DFT results

Calculations on ZnCd₂Se₃ in P3m1 with PET-OMAD-S (machine-learned potential) yield a lowest optical phonon at the zone centre (negative if imaginary) of 23.24 cm⁻¹.
Calculations on Rb₂SnH₆ in P3̄m1 with PBEsol yield a mean electron effective mass of 0.37 m_e.
With r2SCAN, we obtain for Pd₃Au₂Sb₂ in C2/m an elastic constant (C11) of 142 GPa, an elastic constant (C12) of 141 GPa, an elastic constant (C13) of 83.0 GPa, an elastic constant (C22) of 170 GPa, an elastic constant (C23) of 81.5 GPa and an elastic constant (C33) of 173 GPa.
With HSE06, we obtain for AgMg2AlSe4 in Pmn21 a net magnetic moment of 0.0 μB/atom.
Calculations on CuHPO₃·2H₂O in P2₁2₁2₁ with r2SCAN yield a gap slope with pressure of -36.3 meV/GPa, a calculated gap slope with log volume of 1.81 eV, a calculated least direct gap slope with log volume of 1.85 eV, a log moment slope with log volume of 0.01 and a hydrostatic bulk modulus of 49.9 GPa.
With r2SCAN, we obtain for Pd2CuSn4 in R-3m (+5.4% shear strain between [0001] and [1-100]) a lowest optical phonon at the zone centre (negative if imaginary) of 46.99 cm⁻¹.
With r2SCAN+rVV10, we obtain for TiGeTe4 in Cmc21 an electron mass (along a) of 0.37 m_e, an electron mass (along b) of 0.93 m_e and an electron mass (along c) of 1.0 m_e.
Calculations on Ag₂CuFeO₄ in P2/m (evaluated at temperature T = 600 K) with r2SCAN+U yield a median free path (heat carriers) of 19 nm, a median speed (heat carriers) of 3.7 km/s and a median lifetime (heat carriers) of 6.7 ps.
Calculations on DyNiSb(110) covered by ZrS₂(0001) with r2SCAN+rVV10 with HSE06 band edges (remark: 4f levels left out) yield a valence offset (film less substrate) of -1.04 eV and a conduction offset (film less substrate) of 0.197 eV.
Calculations on Mg on Sc's site in ScOCl in Pmmn (in the growth that favours it most) with r2SCAN+rVV10 with HSE06 band edges (remark: further charges may be stable) yield a formation energy with Fermi level at valence band top (charge +3) of 2.46 eV, a formation energy with Fermi level at valence band top (charge +1) of 2.46 eV, a formation energy with Fermi level at valence band top (charge 0) of 1.99 eV and a formation energy with Fermi level at valence band top (charge -1) of 3.27 eV.
With revPBE+D3, we obtain for YBCO (Ba2YCu3O7) an isotropic shear modulus of 58.7 GPa, an isotropic Young's modulus of 151 GPa, an isotropic Poisson's ratio of 0.286, an elastic constant C11 of 220 GPa, an elastic constant C12 of 118 GPa and an elastic constant C13 of 63.9 GPa. When it is measured, the shear modulus is 63.09 GPa (powder, 0 K, ultrasonic pulse-echo), the Young's modulus is 189 GPa (orthorhombic, 300 K, TSMG-textured, AFM force spectroscopy) and the Poisson's ratio is 0.26 (nominal oxygen content).
Calculations on a (001)-oriented BaAg₂As₂ surface in I4/mmm (outermost layer a half-occupied layer of Ba, subsurface As) with r2SCAN yield a surface energy of 0.6 J/m2.
With r2SCAN+rVV10 shifted to the HSE06 gap, we obtain for Pb3CdCl8 in C222 a refractive index at long wavelengths of 1.96, an electronic permittivity of 3.84, a refractive index at 589 nm of 2.04, a birefringence at long wavelengths of 0.074, a birefringence at 589 nm of 0.101 and a Abbe number of 17.
Calculations on K2Ag(CO3)2 in C2/m with r2SCAN yield a formation energy of -1.5 eV/atom.
Calculations on ScCr₃O₉ in Cc with r2SCAN+U yield a calculated band gap of 0.7 eV.
Calculations on a Li substitutional on Be in BeZnSi₂As₄ in I4̄ (defect formation energy minimized over growth conditions) with r2SCAN with HSE06 band edges yield a formation energy with Fermi level at valence band top (charge 0) of 1.07 eV and a formation energy with Fermi level at valence band top (charge -1) of 1.12 eV.
With r2SCAN, we obtain for Pt2In3 in P-3m1 a phonon energy below which half of the resistivity at 77 K lies of 8.4 meV.
With SevenNet-0 (machine-learned potential), we obtain for Ca4Sn2SeS7 in Pm a bulk modulus of 45 GPa.
Calculations on a (011)-oriented BaLa₂NiO₅ surface in Immm (outermost layer a half-occupied layer of Ba, subsurface O) with r2SCAN+U yield a moment within spheres of topmost atoms (Ni) of 1.60 μB.
Calculations on Ra3Fe2AmO9 in P-3m1 with HSE06 yield a sizes of the largest moments within atomic spheres (Fe) of 3.91 μB, a sizes of the largest moments within atomic spheres (Am) of 3.71 μB and a sizes of the largest moments within atomic spheres (O) of 0.12 μB.
Calculations on In₅Ge in Cmmm with r2SCAN yield a density of 7.03 g/cm³.
With HSE06, we obtain for RbPtF6 in P-1 a calculated band gap of 1.5 eV.
With r2SCAN+rVV10, we obtain for anorpiment (arsenic(III) sulfide) (evaluated at temperature T = 300 K) a lattice thermal conductivity within one 100 nm grain (a) of 1.6 W/(m K), a lattice thermal conductivity within one 100 nm grain (b) of 1.4 W/(m K) and a lattice thermal conductivity within one 100 nm grain (c) of 0.66 W/(m K).
With r2SCAN+rVV10, we obtain for ZrTeS in P3m1 an interband ε2 (3 eV) of 5.1 and an interband ε2 (5 eV) of 8.9.
Calculations on Sr₃SbAs in P2₁/c with r2SCAN+rVV10 yield an elastic constant (C44) of 22.0 GPa, an elastic constant (C55) of 14.5 GPa, an elastic constant (C66) of 19.0 GPa, an elastic constant (C15) of -0.5 GPa, an elastic constant (C25) of -1.1 GPa and an elastic constant (C35) of -6.3 GPa.
With r2SCAN+rVV10, we obtain for Sr(001) on top of matlockite-type LaOCl(001) (remark: this method failed a lab check: a work of adhesion's change between two substrates) a work of separation of 0.350 J/m², a work of adhesion (at most twice the metal's surface energy) of 0.345 J/m² and a contact angle of 100 degrees.
Calculations on Y₃InTe₂ in C2/m with r2SCAN+rVV10 yield a bulk modulus of 58 GPa.
With r2SCAN, we obtain for FeNiAu₂ in P4mm a sizes of spin moments (with spin-orbit coupling, Fe) of 3.19 μB, a sizes of spin moments (with spin-orbit coupling, Ni) of 0.75 μB and a net spin moment (with spin-orbit coupling) of 3.87 μB per formula unit.
Calculations on CeAuGe in P6₃/mmc with r2SCAN yield a site moments (Ce) of 1.01 μB. Measurements on CeAuGe (P63mc) find an ordered moment of 1.1 μB (for Ce, neutron powder diffraction).
Calculations on YIrO4 in P21/c with HSE06 yield a calculated least direct gap of 1.30 eV.
Calculations on SrPdAlSi₂ in I4̄m2 with r2SCAN yield an interband ε2 (3 eV) of 17 and an interband ε2 (5 eV) of 7.9.
Calculations on a (133) slab of barium digermanate (BaGe₂O₅) in Cmce (outermost layer 2 O (out of Ba₂O₁₀), subsurface Ba₂O₈ (out of Ba₂O₁₀) and 4 Ge) with r2SCAN yield an outer atoms move out from slab middle (O) of -0.04 Å.